Rubidium's first ionisation energy is 403 kJ/mol. What is the first ionisation energy of strontium? It is 549 kJ/mol. Yttrium has a first ionisation energy of 600 kJ/mol. The element zirconium has a first ionisation energy of 640 kJ/mol. The element niobium has a first ionisation energy of 652 kJ/mol. The first ionisation energy of the molybdenum atom is 684 kJ/mol. Technetium's first ionisation energy is 687 kJ/mol. The measured first ionisation energy of ruthenium is 710 kJ/mol. For rhodium, the first ionisation energy is 720 kJ/mol. The first ionisation energy of palladium is 804 kJ/mol.